Calculated properties

Q: What does PBEsol give for Al2VZn [I-4m2] (remark: without LO-TO splitting)?
A: The maximum zone-center phonon frequency (no LO-TO splitting) is 368 cm-1.

Q: What does r2SCAN+rVV10 give for P63/mmc Hf(0001) on I4/mmm Ba4Sb2O(001) (remark: this method failed a lab check: work of separation)?
A: The work of separation per unit area is 1.34 J m⁻².

Task: estimate the r2SCAN result for BaGa2In2 [I4/mmm] (biaxial ε_∥ = +1.2%, (110) plane).
Answer: volume per atom 26 A^3/atom

Q: What does r2SCAN+U give for O12TaTl2U3 [P-1]?
A: The total spin magnetization with SOC is 0.93 μB per formula unit.

Task: estimate the r2SCAN result for CuPdSnS4 [Imma].
Answer: slope of ln(magnetic moment) vs. ln(volume) 5.39 and bulk modulus 90.0 GPa

Q: What does r2SCAN give for Cr2FO3 [Amm2] (remark: the magnetic order is undecided)?
A: The largest atomic magnetic moment is 2.12 Bohr magnetons, the magnetization is 0.98 T, the absolute DOS spin polarization at E_F is 100 % and the energy of the lowest non-ferromagnetic order relative to the ferromagnetic state is 5 meV per magnetic atom.

Q: What does r2SCAN with HSE06 band edges give for In on Pb's site in Ca2Pb [Pnma] (in the growth that favours it most)?
A: The defect formation energy at the valence band maximum (q = 0) is 0.16 eV and the defect formation energy at the valence band maximum (q = -1) is 0.17 eV.

Task: estimate the r2SCAN result for Hf4N8Sc3Zr [R-3m].
Answer: real part of the dielectric function at 633 nm -8.3 and Im(ε) at 633 nm 1.0

Task: estimate the r2SCAN result for Ho3Pt [Pnma].
Answer: N(E_F) 0.90 per eV per atom

Q: What does r2SCAN give for Ga4SiO8 [C2/m]?
A: The E_form is -2.2 eV per atom.

Q: What does LDA give for Al3Fe2Mn [P4/mmm]?
A: The magnetization M is 0.5 Bohr magnetons per atom.

Q: What does r2SCAN+rVV10 give for the fcc Cu(110)/tetragonal NbO2(100) interface (remark: this method failed a lab check: work of separation)?
A: The work of separation per unit area is 1.12 J m⁻².

Task: estimate the r2SCAN result for Y3Co2Ga4 [C2/m].
Answer: maximum spin moment within an atomic sphere 1.51 Bohr magnetons

Q: What does r2SCAN+rVV10 and r2SCAN give for BaF12P2 [P-4m2]?
A: The α_e is 4.99, the polaron binding energy for electrons is 196 meV, the electron polaron mass is 2.5 m_0 and the ⟨ħω_LO⟩ is 37 meV.

Q: What does r2SCAN+rVV10 with HSE06 band edges give for zirconium substituting for actinium in AcAgCaTe3 [P21/m]?
A: The emission FWHM at room temperature for hole capture in charge state 0 is 0.27 eV.

Q: What does r2SCAN with HSE06 band edges give for bromine substituting for selenium in chalcopyrite BCuSe2?
A: The trap level E_t − E_v (+/0) is 1.21 eV, the trap depth E_c − E_t (+/0) is 1.19 eV, the trap level E_t − E_v (0/-) is 1.81 eV and the trap depth E_c − E_t (0/-) is 0.58 eV.

Q: What does SCAN give for germanium substituting for phosphorus (next to 2 Al and 2 Ga) in Al3As5Ga4P2 [P1] (1/4 substitution)?
A: The calculated largest energy gap near the Fermi level is 1.407 eV and the calculated electronic gap between occupied and empty levels is 0.000 eV.

Experiment gives CoFeGeMn (F-43m) a saturation moment per atom of 0.95 μB (quaternary Heusler, Y type, quoted from earlier experiment).
Q: What does r2SCAN + spin-orbit coupling give for LiMgPdSn-type CoFeGeMn?
A: The magnetization due to electron spin is 1.03 T.

Q: What does r2SCAN give for AsBaO6Te [P312]?
A: The N(E_F) is 0.30 per eV per atom.

Task: estimate the r2SCAN+rVV10 result for Cl7INb3 [P3m1].
Answer: F_vib(50 K) 37 meV/atom, F_vib(100 K) 34 meV/atom, F_vib(200 K) 18 meV/atom, F_vib(298 K) -8 meV/atom, F_vib(600 K) -130 meV/atom and F_vib(1000 K) -351 meV/atom

Q: What does HSE06 + spin-orbit coupling give for In0.5Ga0.5As0.9375Sb0.0625/Al0.5625Ga0.4375As0.5Sb0.5 on InP(001)?
A: The barrier height for electrons going from In0.5Ga0.5As0.9375Sb0.0625 to Al0.5625Ga0.4375As0.5Sb0.5 is 1.03 eV, the barrier height for holes going from In0.5Ga0.5As0.9375Sb0.0625 to Al0.5625Ga0.4375As0.5Sb0.5 is -0.0636 eV, the calculated bandgap of In0.5Ga0.5As0.9375Sb0.0625 is 0.562 eV and the calculated bandgap of Al0.5625Ga0.4375As0.5Sb0.5 is 1.53 eV.

In the lab, CH2CoO3 (R-3) shows a volume of 10.97 Å³/atom (295 K, diffraction).
Task: estimate the r2SCAN+U+rVV10 result for CH2CoO3 [R-3].
Answer: volume per atom 11 A^3/atom

Task: estimate the PBEsol result for Au2CaSr [Fm-3m].
Answer: lowest zone-centre optic mode frequency (negative when imaginary) 46.55 cm-1, electron-phonon coupling constant λ 0.394 and electronic MFP λ_e (T = 300 K) 8.247 nm

Q: What does r2SCAN give for IrMgPtSc [F-43m]?
A: The E_form is -1.0 eV per atom.

Task: estimate the r2SCAN result for Zr2Pd2GaSb [I-42d].
Answer: E_form -0.9 eV per atom

Task: estimate the r2SCAN result for LaNi5Sn [P63/mmc].
Answer: per-atom electron population of the occupied La(5d) states 2.6, band center ε_5d − E_F of occupied La states -2.98 eV, per-atom electron population of the occupied La(4f) states 0.3, band center ε_4f − E_F of occupied La states -1.78 eV, per-atom electron population of the occupied Ni(3d) states 8.9 and band center ε_3d − E_F of occupied Ni states -1.84 eV

Q: What does r2SCAN give for Cu3NiPd2 [P-1]?
A: The magnetization M is 0.0 Bohr magnetons per atom.

Q: What does r2SCAN give for Ba4Bi3SbO12 [C2/m]?
A: The volumetric mass density is 7.66 g/cm^3.

Q: What does r2SCAN give for O13P4Rb2Si [P-1]?
A: The modulus of elasticity in shear is 24.9 GPa, the E is 60.6 GPa, the Poisson ratio (ν) is 0.22, the volumetric mass density is 3.15 g/cm^3, the bulk modulus is 30.2 GPa and the elastic anisotropy index Aᵁ is 2.6.

Task: estimate the r2SCAN+rVV10 result for P63/mmc PtSn(10-10) on P-421m BaS3(100) (remark: this method failed a lab check: work of separation).
Answer: work of separation per unit area 0.597 J m⁻²

Task: estimate the r2SCAN+rVV10 result for Ge2Sb2Te5 [Cm].
Answer: Δa/a (%) per 1% ΔV/V 0.49, Δb/b (%) per 1% ΔV/V 0.22 and percent expansion of the c axis for 1% volume expansion 0.49

Q: What does r2SCAN give for Ni2SnZr2 [Cmmm]?
A: The modulus of the nickel nuclear quadrupole coupling e²Qq/h is 28.8 MHz, the highest ν_NQR(Ni) is 14.6 MHz, the zz component of the Sn electric-field-gradient tensor in its principal axis system is -15.2 ×10²¹ V/m² and the EFG asymmetry parameter η at the Sn site is 0.92.